Simulation summary

With r2SCAN+rVV10, we obtain for Ba2TeF2 [I4/mmm] a formation energy of -3.40 eV/atom.

Calculations on electrons in SrCa5Se6 [C2/m] with HSE06 + SOC yield a highest power factor over relaxation time (300 K) of 10 ×10¹⁰ W/(m K² s), a highest power factor over relaxation time (600 K) of 29 ×10¹⁰ W/(m K² s) and a highest power factor over relaxation time (900 K) of 49 ×10¹⁰ W/(m K² s).

With r2SCAN+rVV10, we obtain for C30H40Br2O2S2 [P-1] an electrons per atom (filled shells, C 2p) of 2.9, a band centre from the valence band top (filled shells, C 2p) of -5.42 eV, an electrons per atom (filled shells, H 1s) of 0.7, a band centre from the valence band top (filled shells, H 1s) of -5.61 eV, an electrons per atom (filled shells, O 2p) of 4.2 and a band centre from the valence band top (filled shells, O 2p) of -4.91 eV.

Calculations on Cu11 Mg4 O15 [Pm] with r2SCAN yield an energy above hull of 48 meV/atom, a cohesive energy of 4.39 eV/atom and a density of 5.74 g/cm³.

Calculations on Al2 Br8 In1 Tl1 [R-3] with r2SCAN shifted to the HSE06 gap + SOC yield a refractive index at 589 nm (across c) of 1.97 and a refractive index at 589 nm (along c) of 1.99.

Calculations on Ag2 Mg1 Se4 Sn1 [I-4] with r2SCAN+rVV10 and r2SCAN yield a largest longitudinal e of 0.33 C/m², a largest longitudinal d of 10.0 pC/N, a largest shear d of 21.0 pC/N, a size of hydrostatic d of 0.0 pC/N, a largest longitudinal g of 109 mV m/N and a largest thickness coupling k2 of 1.6 %.

Calculations on Co4 Ni1 Sc5 [P4/mmm] with PBEsol+SOC yield a density of states within about 0.2 eV of the Fermi level of 0.533 states/eV per atom, a largest spin moment on one atom of 0.556 μB and a largest orbital moment on one atom, in size of 0.028 μB.

Calculations on Mo1 Se3 Ta1 Te1 [P3m1] with rVV10 yield a volume of 23.4 Å³/atom.

With r2SCAN, we obtain for Sr(La)–N(O) in hexagonal La2O3 [P-3m1] (remark: the host may rearrange around N_O–Sr_La(0)) a metastable transition level above valence band (0/-1) of 1.05 eV.

With r2SCAN, we obtain for Cu1 O8 W2 Zn1 [P1] (for T = 600 K) a frequency below which heat is carried (50%) of 60 cm-1 and a frequency below which heat is carried (90%) of 344 cm-1.

With r2SCAN with HSE06 band edges, we obtain for the point defect Va(O) in Lu2 O5 Zr1 [Cmcm] (8f site, fractional coordinates 0, 0.05, 0.62) a unpaired electrons (charge +2) of 0.00, a unpaired electrons (charge +1) of 1, a unpaired electrons (charge 0) of 0.00 and a unpaired electrons (charge -1) of 1.

With r2SCAN, we obtain for Ge1 Li1 Zr1 [P4/nmm] a shear modulus of 55 GPa and a Young's modulus of 135 GPa.

Calculations on ordered In0.4Sc0.6N [C2/m] with HSE06 yield a mean distance from the In site to its 6 nearest neighbours of 2.306 Å.

With SevenNet-l3i5 (machine-learned potential), we obtain for zinc-blende AlN (-1% biaxial strain parallel to (001)) a volume of 10.6 Å³/atom. In experiments on unstrained AlN (P63mc), the volume is 10.43 Å³/atom (diffraction).

With r2SCAN, we obtain for Y4Al3N7 [R3m] an elastic Debye temperature of 617.1 K.

With r2SCAN, we obtain for Cu3 Pt5 [P1] an interband ε2 (3 eV) of 12 and an interband ε2 (5 eV) of 5.1.

Calculations on ZrMn2 [P63/mmc] with r2SCAN yield a shear modulus of 80 GPa and a Young's modulus of 182 GPa.

With r2SCAN, we obtain for Sr2GeAsN [P21/m] (at 600 K) a frequency below which heat is carried (50%) of 47 cm-1 and a frequency below which heat is carried (90%) of 138 cm-1.

Calculations on Al3 As1 Te3 [Cm] (for T = 600 K) with r2SCAN+rVV10 yield a lattice thermal conductivity (a) of 2.5 W/(m K), a lattice thermal conductivity (b) of 5.4 W/(m K) and a lattice thermal conductivity (c) of 2.7 W/(m K).

With r2SCAN, we obtain for Bi1 O3 Y1 [R3c] (for T = 300 K) a frequency below which heat is carried (50%) of 41 cm-1 and a frequency below which heat is carried (90%) of 164 cm-1.

Calculations on Co2 Er1 Zr1 [Fm-3m] (-1.5% biaxial strain parallel to (110)) with r2SCAN yield a density of states within about 0.2 eV of the Fermi level of 0.423 states/eV per atom, a mean Fermi velocity of 5.258 10⁵ m/s, a spin polarisation near the Fermi level of 34.93 % and a largest spin moment on one atom of 2.689 μB.

With PET-OMat-S (machine-learned potential), we obtain for Mn3 Ru4 Zn1 [R-3m] a formation energy of 0.00 eV/atom.

With r2SCAN+rVV10, we obtain for tantalum disilicide (10-10) on silver indium sulfide (110) a shortest distance across of 2.29 Å and an interface dipole of -1.34 eV.

Calculations on Va(N)–B(Si) in beta-Si3N4 [P63/m] with HSE06 yield a binding energy (positive if they attract) (B_Si(-1) + v_N(+3) → B_Si–v_N(+2)) of 4.06 eV and a binding energy (positive if they attract) (B_Si(-1) + v_N(+1) → B_Si–v_N(0)) of 2.85 eV.

With r2SCAN, we obtain for Ca1 La2 Zn1 [P4mm] a site moments (Zn) of -0.03 μB.

With r2SCAN, we obtain for the (0 0 1) facet of La1 O6 Y3 [C2] (terminated by YO3 over 2 Y, from the bulk band edges) a surface ionization energy of 5.04 eV.

Calculations on Si on Mg's site in Ag2MgSiTe4 [I-42m] with r2SCAN+rVV10 with HSE06 band edges (remark: further charges may be stable) yield a zero phonon line (electron capture at charge +1) of 1.01 eV, a relaxation energy (electron capture at charge +1) of 0.38 eV, a mean phonon energy (electron capture at charge +1) of 20 meV, a lower bound on the Huang Rhys factor (electron capture at charge +1) of 19.3, a classical barrier to nonradiative capture (electron capture at charge +1) of 0.27 eV and an emission peak if radiative (electron capture at charge +1) of 0.63 eV.

Calculations on C12H14O4S3 [P-1] with r2SCAN+rVV10 yield a nearest neighbours (C–H) of 1.08 Å, a nearest neighbours (C–C) of 1.38 Å, a nearest neighbours (O–S) of 1.44 Å and a nearest neighbours (C–S) of 1.73 Å.

With r2SCAN+rVV10, we obtain for titanium trialuminide (112) on Sb2Te2Se(0001) a shortest distance across of 2.77 Å and an interface dipole of 0.0382 eV.

With r2SCAN, we obtain for the (1 0 1) facet of Ag2 Ge1 Mg1 O4 [Pc] (remark: may be polar) a surface energy of 0.91 J/m2.

With r2SCAN+rVV10, we obtain for rhombohedral molybdenum disulfide (0001) on CaTa4O11(10-12) a work of separation of 0.385 J/m².

Calculations on Al1 Fe1 Rh2 [P4/mmm] with r2SCAN yield a field gradient Vzz (Rh) of 0.05 ×10²¹ V/m², a field gradient's asymmetry (Rh) of 0.00, a field gradient Vzz (Fe) of -0.62 ×10²¹ V/m², a field gradient's asymmetry (Fe) of 0.00, a field gradient Vzz (Al) of -0.43 ×10²¹ V/m² and a field gradient's asymmetry (Al) of 0.00.